DFT results

tetragonal Pt2Si; SevenNet-l3i5 (machine-learned potential) (remark: doubtful: this method may have relaxed the cell to another structure than the given one); volume 15.8 Å³ per atom; vs experiment: volume = 15.49 Å³/atom (diffraction)
ZnK2SiSe4 (space group I-4, tetragonal); r2SCAN+rVV10; volume 27.3 Å³ per atom
γ-MoC, P = 10 GPa; PBE; volume 10.1 Å³ per atom
wurtzite GaN (space group P63mc, hexagonal), uniaxial strain ε = -3% along [0001]; PBEsol; volume 11.2 Å³ per atom; vs experiment: unstrained GaN (P63mc): volume = 11.52 Å³/atom (diffraction)
GeSnSi4N8 (space group P1), +2.4% uniaxial strain along [100]; GFN1-xTB (tight binding); volume 11.2 Å³ per atom
MoGeSi (space group P4/nmm, tetragonal); PBE; volume 14.6 Å³ per atom
Sc3PtAu2 (space group P-3m1); PBEsol; volume 18.4 Å³ per atom
rock-salt PbSe (space group Fm-3m), at 2 GPa; GFN1-xTB (tight binding); volume 25.5 Å³ per atom; vs experiment: PbSe (Fm-3m) at ambient pressure: volume = 28.67 Å³/atom (298 K, diffraction)
In6LuP7S28 (space group I-4, tetragonal); r2SCAN+rVV10; volume 24.2 Å³ per atom
K2CaMgF6 (space group Fm-3m); PBEsol; volume 14.7 Å³ per atom
otavite (CdCO3), (10-10) in-plane biaxial strain of -2.4%; PBE+D3; volume 11.5 Å³ per atom; vs experiment: unstrained CdCO3 (R-3c): volume = 11.39 Å³/atom (diffraction)
Zn2SeTe (space group P-4m2), -2.4% biaxial strain in the (001) plane; r2SCAN+D4; volume 24.7 Å³ per atom
Pd3HgPbS2 (space group R-3m); r2SCAN; volume 20.2 Å³ per atom
B1 HfC; r2SCAN; volume 12.5 Å³ per atom
TaScO4 (space group I41md, tetragonal); r2SCAN; volume 11.9 Å³ per atom
γ′-V2O5; r2SCAN+rVV10; volume 13.1 Å³ per atom; vs experiment: V2O5 (Pmmn): volume = 12.65 Å³/atom (diffraction)
Ti3V2Ga3 (space group P63/mcm); r2SCAN; volume 15.5 Å³ per atom
CuCa2O2Br2 (space group I4/mmm, tetragonal); PBE; volume 21.0 Å³ per atom; vs experiment: volume = 18.52 Å³/atom (diffraction)
Ni2K3F8 (space group Cmmm, orthorhombic); r2SCAN+U; volume 14.7 Å³ per atom
CsAtF6 (space group R-3, rhombohedral); r2SCAN+rVV10; volume 18.2 Å³ per atom
Ge4Ir6As4S9 (space group Cmc21, orthorhombic); r2SCAN; volume 17.2 Å³ per atom
Au7Ni2P (space group P63/mmc, hexagonal); r2SCAN; volume 15.9 Å³ per atom
Na3CsO2 (space group C2/m, monoclinic); r2SCAN; volume 19.1 Å³ per atom
HgO (space group P63/mmc); r2SCAN+rVV10; volume 13.9 Å³ per atom; vs experiment: HgO (Imm2): volume = 16.13 Å³/atom (diffraction)